Simulation summary

Compound, Symmetry, System, Method, Remark, Atomic volume [Å³/atom], experimental value
CuSb2Se4, "P-3m1, No. 164", -, PBE, -, 26.9, -
cubic boron monoarsenide, "F-43m, No. 216", under biaxial strain of -1.5% in the (001) plane, PET-OMat-S (machine-learned potential), -, 13.7, unstrained BAs (F-43m): volume = 13.63 Å³/atom (diffraction)
Sb2S2Te, "I4/mmm, No. 139", under an applied pressure of 4.5 GPa, PET-MAD-S 1.6 (machine-learned potential), -, 23.7, -
wurtzite beryllium monosulfide, -, -, r2SCAN, -, 14.5, -
ZnMoTeO6, "P21212, No. 18", -, HSE06, -, 13.7, "volume = 13.16 Å³/atom (293 K, diffraction)"
K3BaFeO3, Cmcm, -, r2SCAN, -, 22.0, -
Ag2BrCl, "P4/mmm, No. 123", -, GFN1-xTB (tight binding), -, 23.5, -
ScTiGa2, "Fm-3m, No. 225", -, r2SCAN, -, 17.3, -
HfSe2S3, "P21/m, No. 11", -, r²SCAN+rVV10, -, 23.4, -
hafnon (hafnium(IV) silicate), -, -, PBE, -, 11.1, volume = 10.73 Å³/atom (diffraction)
TlInCl2, "R-3m, No. 166", -, r²SCAN+rVV10, -, 31.9, -
calcium carbodiimide (CaCN2), "R-3m, No. 166", under an applied pressure of 10 GPa, PET-OMAD-S (machine-learned potential), -, 12.7, CaCN2 (R-3m) at ambient pressure: volume = 14.54 Å³/atom (diffraction)
GeSi3, P-4m2, +2.4% biaxial strain in the (110) plane, Tersoff (force field), -, 21.2, -
ZrTaSi2, "R-3m, No. 166", -, SevenNet-0 (machine-learned potential), doubtful: it relaxed to a cell whose proportions differ from the given one's by over 8%, 17.9, -
titanium(II) oxide (TiO), "P-6m2, No. 187", -, PET-MAD-S 1.6 (machine-learned potential), -, 9.6, TiO (Fm-3m): volume = 9.11 Å³/atom (diffraction)
MgAgAs-type LuNiSb, -, -, PBEsol, -, 19.7, volume = 20.04 Å³/atom (diffraction)
BaCu2As2, I4/mmm, -, r2SCAN, -, 20.8, -
pyrochroite manganese dihydroxide, "P-3m1, No. 164", -, r²SCAN+U+rVV10, -, 8.7, "volume = 8.20 Å³/atom (300 K, diffraction)"
tetragonal scheelite bismuth vanadium tetraoxide, -, -, r²SCAN+rVV10, -, 12.6, BiVO4 (Pbcn): volume = 13.46 Å³/atom (diffraction)
Li2Fe2MoO5, P-1, -, r²SCAN+U, -, 9.8, -
LiBiSe2, "R-3m, No. 166", -, r2SCAN, -, 24.3, -
CaCo5, "P6/mmm, No. 191", -, PBE, -, 14.0, -
LiMg2Ag3, "P-3m1, No. 164", -, r2SCAN, -, 17.3, -
CsCl-type ruthenium monoaluminide, -, under an applied pressure of 2.5 GPa, WC, -, 13.2, RuAl (Pm-3m) at ambient pressure: volume = 13.39 Å³/atom (diffraction)